Benchmark for U2IrC2 (I4/mmm)

Volume: calculated: DFT-PBEsol 14.53 Å³/atom; DFT-r2SCAN 15.28 Å³/atom; DFT-PBE 15.11 Å³/atom; DFT (LDA) 14.28 Å³/atom; MACE-MPA-0 (machine-learned potential) 15.09 Å³/atom | expt.: 15.12 Å³/atom (diffraction)
Lattice constant a: calculated: DFT-PBEsol 3.438 Å | expt.: 3.48 Å (diffraction); 3.478 Å (filled MoSi2 type)
Lattice constant c: calculated: DFT-PBEsol 12.29 Å | expt.: 12.482 Å (diffraction)